Computed values

Task: estimate the r2SCAN result for orthorhombic PdAg2Au4 (Cmmm, No. 65).
Answer: energy above hull (E_hull) 68 meV/atom, E_coh per atom 3.39 eV per atom, density of states at the Fermi energy 0.32 per eV per atom, unrenormalised electronic heat capacity coefficient 5.32 mJ/(mol K²), density ρ 15.19 g cm⁻³ and E_form (SOC) -0.032 eV per atom

Task: estimate the r2SCAN result for orthorhombic ScZnSi (Pnma, No. 62).
Answer: energy above hull (E_hull) 12 meV/atom, E_coh per atom 3.98 eV per atom, density of states at the Fermi energy 0.56 per eV per atom, unrenormalised electronic heat capacity coefficient 3.93 mJ/(mol K²) and density ρ 4.65 g cm⁻³

Q: What does r2SCAN give for La8Zn2Sn (C2/m)?
A: The energy above hull (E_hull) is 36 meV/atom, the E_coh per atom is 3.72 eV per atom, the density of states at the Fermi energy is 0.94 per eV per atom, the unrenormalised electronic heat capacity coefficient is 24.3 mJ/(mol K²), the density ρ is 6.51 g cm⁻³ and the E_form (SOC) is -0.298 eV per atom.

Q: What does r2SCAN give for orthorhombic CaPdCd (Pnma, No. 62)?
A: The energy above hull (E_hull) is 0.0 meV/atom, the E_coh per atom is 3.05 eV per atom, the density of states at the Fermi energy is 0.40 per eV per atom, the unrenormalised electronic heat capacity coefficient is 2.85 mJ/(mol K²) and the density ρ is 6.42 g cm⁻³.

Task: estimate the r2SCAN result for tetragonal Sc2MnIr3Si4 (P-4m2, No. 115).
Answer: energy above hull (E_hull) 65 meV/atom, E_coh per atom 6.04 eV per atom, density of states at the Fermi energy 0.53 per eV per atom, unrenormalised electronic heat capacity coefficient 12.5 mJ/(mol K²), density ρ 8.82 g cm⁻³ and E_form (SOC) -0.907 eV per atom

Q: What does r2SCAN give for monoclinic Mo2NiP (C2/m, No. 12)?
A: The energy above hull (E_hull) is 19 meV/atom, the E_coh per atom is 5.24 eV per atom, the density of states at the Fermi energy is 0.61 per eV per atom, the unrenormalised electronic heat capacity coefficient is 5.76 mJ/(mol K²) and the density ρ is 8.97 g cm⁻³.

Task: estimate the r2SCAN result for Sc6P3TeS2 (C2/m).
Answer: energy above hull (E_hull) 50 meV/atom, E_coh per atom 5.34 eV per atom, density of states at the Fermi energy 0.38 per eV per atom, unrenormalised electronic heat capacity coefficient 10.9 mJ/(mol K²), density ρ 3.92 g cm⁻³ and E_form (SOC) -1.797 eV per atom

Q: What does r2SCAN give for orthorhombic Mn3Ta2Se8 (Pbam, No. 55)?
A: The energy above hull (E_hull) is 63 meV/atom, the E_coh per atom is 4.34 eV per atom, the density of states at the Fermi energy is 0.20 per eV per atom, the unrenormalised electronic heat capacity coefficient is 6.0 mJ/(mol K²), the density ρ is 6.36 g cm⁻³ and the E_form (SOC) is -0.815 eV per atom.

Q: What does r²SCAN+rVV10 give for tetragonal Sr4MnAs4 (P42/nmc, No. 137)?
A: The energy above hull (E_hull) is 79 meV/atom, the E_coh per atom is 3.77 eV per atom, the density of states at the Fermi energy is 0.25 per eV per atom, the unrenormalised electronic heat capacity coefficient is 5.31 mJ/(mol K²) and the density ρ is 4.50 g cm⁻³.

Q: What does r2SCAN give for Sr2MgNiSn6 (P-3m1)?
A: The energy above hull (E_hull) is 129 meV/atom, the E_coh per atom is 3.27 eV per atom, the density of states at the Fermi energy is 0.55 per eV per atom, the unrenormalised electronic heat capacity coefficient is 12.9 mJ/(mol K²), the density ρ is 6.01 g cm⁻³ and the E_form (SOC) is -0.315 eV per atom.

Task: estimate the r2SCAN result for tetragonal Hf2Co6B (P4/mmm, No. 123).
Answer: energy above hull (E_hull) 117 meV/atom, E_coh per atom 5.48 eV per atom, density of states at the Fermi energy 0.33 per eV per atom, unrenormalised electronic heat capacity coefficient 7.02 mJ/(mol K²), density ρ 11.29 g cm⁻³ and E_form (SOC) -0.237 eV per atom

Task: estimate the r2SCAN result for SrPdRuO6 (P312).
Answer: energy above hull (E_hull) 42 meV/atom, E_coh per atom 4.58 eV per atom, density of states at the Fermi energy 0.32 per eV per atom, unrenormalised electronic heat capacity coefficient 6.75 mJ/(mol K²) and density ρ 5.24 g cm⁻³

Q: What does r2SCAN give for Y2Mg3Al2 (Cmmm)?
A: The energy above hull (E_hull) is 54 meV/atom, the E_coh per atom is 3.20 eV per atom, the density of states at the Fermi energy is 0.47 per eV per atom, the unrenormalised electronic heat capacity coefficient is 7.84 mJ/(mol K²) and the density ρ is 3.03 g cm⁻³.

Q: What does r2SCAN give for hexagonal Ni2HfAl (P63/mmc, No. 194)?
A: The energy above hull (E_hull) is 0.0 meV/atom, the E_coh per atom is 5.47 eV per atom, the density of states at the Fermi energy is 0.61 per eV per atom, the unrenormalised electronic heat capacity coefficient is 5.76 mJ/(mol K²), the density ρ is 9.44 g cm⁻³ and the E_form (SOC) is -0.656 eV per atom.
Experiment gives Ni2HfAl (Fm-3m) a formation enthalpy of -232.8 kJ/mol (high-temperature direct synthesis calorimetry). Experiment gives Ni2HfAl (Heusler, Fm-3m) a Sommerfeld coefficient of 10.848 mJ/(mol K²).

Q: What does r2SCAN give for tetragonal Sc5MgAl4 (P4/mmm, No. 123)?
A: The energy above hull (E_hull) is 20 meV/atom, the E_coh per atom is 4.01 eV per atom, the density of states at the Fermi energy is 0.48 per eV per atom, the unrenormalised electronic heat capacity coefficient is 11.3 mJ/(mol K²) and the density ρ is 2.98 g cm⁻³.

Q: What does r²SCAN+U+rVV10 give for tetragonal Tl2CrBr4 (I4/mmm, No. 139)?
A: The energy above hull (E_hull) is 36 meV/atom, the density of states at the Fermi energy is 0.11 per eV per atom, the unrenormalised electronic heat capacity coefficient is 1.75 mJ/(mol K²), the density ρ is 5.90 g cm⁻³ and the E_form (SOC) is -0.874 eV per atom.